DFT results

As6Ca5Ga2 (Pbam) by r2SCAN+rVV10 -> volume 24 Å^3/atom [measured: volume 23.90 Å³/atom (diffraction)]